First-principles data

Calculations on a (001)-oriented AgAuF4 surface (I4/mcm, tetragonal) (outermost layer half a layer of Ag, subsurface 2 F, from the bulk band edges) with r2SCAN meta-GGA yield a surface EA of 4.6 eV.
Calculations on β-BaB2O4(11-20) on a cubic strontium chloride (110) substrate, lattice match 2 with r2SCAN+rVV10 with HSE06 band edges yield a valence band offset Ev(BaB2O4) − Ev(SrCl2) of -0.237 eV and a conduction band offset Ec(BaB2O4) − Ec(SrCl2) of -0.160 eV.
Calculations on AuHfInPd (F-43m, cubic) with r2SCAN meta-GGA yield an imaginary part of the interband dielectric function at 0.5 eV of 16, an imaginary part of the interband dielectric function at 0.75 eV of 20, an imaginary part of the interband dielectric function at 1 eV of 29, an imaginary part of the interband dielectric function at 1.25 eV of 27, an imaginary part of the interband dielectric function at 1.5 eV of 23 and an imaginary part of the interband dielectric function at 2 eV of 12.
Calculations on Bi2Nb3S6 (P63/mcm) with r2SCAN meta-GGA yield a ρ of 5.87 g cm⁻³, a decomposition energy (negative if stable) of -39 meV atom⁻¹, an E_coh of 4.84 eV per atom and a total density of states (TDOS) at EF of 0.34 per eV per atom.
Calculations on Sn2Si2CGe3 (Amm2) (-1.5% uniaxial strain along [001]) with r2SCAN meta-GGA yield a strain-induced change in total energy of 1.451 meV atom⁻¹ and a uniaxial stress (tension positive) of -1.392 GPa.
With r2SCAN with HSE06 band edges, we obtain for an O vacancy (V_{O}) in MgN5O2P3Sr (P2_1/c, monoclinic) (4e Wyckoff site, (x, y, z) = (0.28, 0.55, 0.45)) (remark: further charges may be stable) a full width at half maximum of the emission band at 300 K for electron capture at charge +1 of 0.81 eV.
With HSE06 hybrid DFT, we obtain for Na3O4U (P2/c, monoclinic) a calculated band-gap energy of 3.7 eV.
Calculations on substitutional Mg on the Al site (Mg_{Al}) in Al2CS (I-42d, tetragonal) with HSE06 hybrid DFT yield an acceptor level (0/−) above Ev of 0.94 eV and an acceptor level (0/−) below Ec of 1.58 eV.
Calculations on amorphous Zn0.53Sn0.38Ga0.09O1.425 with r2SCAN+rVV10 (remark: a learned potential made the glass; this method failed its lab check; its conductivities tend to be low) yield an Allen-Feldman thermal conductivity at 300 K of 0.812 W m-1 K-1 and a thermal diffusivity coefficient at 300 K of 0.310 mm²/s.
With r2SCAN meta-GGA, we obtain for Al4Au3GeLa2 (P-4m2, tetragonal) a ρ of 8.42 g cm⁻³.
Calculations on Cs2Mo4O13 (P-1, triclinic) with r2SCAN+SOC yield a r2SCAN Eg w/ SOC of 3.52 eV.
Calculations on AlGeMgO6Y (P2_1/c, monoclinic) with r2SCAN meta-GGA yield a formation energy from the elements of -3.0 eV per atom.
With r2SCAN meta-GGA, we obtain for Ca4InSi3 (Pmm2) a K0 of 50 GPa.
Calculations on F7Rb2TlZn2 (I4/mmm, tetragonal) with r2SCAN meta-GGA yield a 4p-projected electron count per Rb site in the occupied bands of 6.0, an occupied Rb 4p band centre relative to the VBM of -8.57 eV, a 6s-projected electron count per Tl site in the occupied bands of 1.9, an occupied Tl 6s band centre relative to the VBM of -1.77 eV, a 6p-projected electron count per Tl site in the occupied bands of 0.5 and an occupied Tl 6p band centre relative to the VBM of -3.40 eV.
With r2SCAN+rVV10, we obtain for FeFrS2 (C2/c, monoclinic) an E_hull of 0.0 meV atom⁻¹, a ρ of 4.76 g cm⁻³ and an E_form (SOC) of -1.062 eV per atom.
Calculations on substitutional Li on the Cd site (Li_{Cd}) in Br3CdCs (P6_3/mmc, hexagonal) (under the most favorable growth conditions for the defect) with r2SCAN+rVV10 with HSE06 band edges (remark: further charges may be stable) yield a charge-state 0 formation energy (EF at the VB maximum) of 1.02 eV and a charge-state -1 formation energy (EF at the VB maximum) of 2.23 eV.
Calculations on Ba2Cu3 (R-3m, rhombohedral) with r2SCAN meta-GGA yield a 5p-projected electron count per Ba site in the occupied bands of 6.0, a band center ε_5p − EF of occupied Ba states of -13.96 eV, a 3d-projected electron count per Cu site in the occupied bands of 9.9 and a band center ε_3d − EF of occupied Cu states of -2.79 eV.
Calculations on the (100) surface of LaOS (Cmce) with r2SCAN meta-GGA (remark: may be polar) yield a surface energy per unit area of 1.8 J/m^2.
With r2SCAN shifted to the HSE06 gap, we obtain for F8RaSc2 (C2/m, monoclinic) a direct absorption edge (α = 1 μm⁻¹) of 8.15 eV, a calculated absorption onset energy minus bandgap of 0.21 eV, a direct absorption edge (α = 10 μm⁻¹) of 8.85 eV, a direct absorption coefficient at 589 nm of 0.00 per μm and a limiting efficiency of a 0.5-micrometre-thick solar cell based on the direct absorption spectrum of 0.0 %.
With ensemble Monte Carlo (on r2SCAN's valleys corrected by HSE06), we obtain for Ag2BeSiTe4 (I-4) (bands: hse06, direction: fastest, kelvin: 300, field: 100, length: 50) a Monte Carlo electron mobility along the field of 370 cm²/(V s).
With r2SCAN meta-GGA, we obtain for the (100) surface of Co2Ni3Cu (P4/mmm) (ending in half a plane of Co2Cu over 3 Ni) a half the trace of the surface stress tensor (tensile positive) of 1.7 N/m.
Calculations on CdCu2O4 (I4_1/amd, tetragonal) with r2SCAN meta-GGA yield a maximum phonon frequency of 705 cm-1 and a highest zone-center longitudinal optical phonon frequency of 698 cm-1.
Calculations on O3W (P6_3cm, hexagonal) with PBE0 yield a formation energy from the elements of -2.1 eV per atom. Measurements on O3W (P21/c) find a formation enthalpy of -842.9 kJ/mol, or -2.184 eV/atom.
With r2SCAN meta-GGA, we obtain for Ta3RhFe2Al3 (P-62m) a K0 of 208 GPa.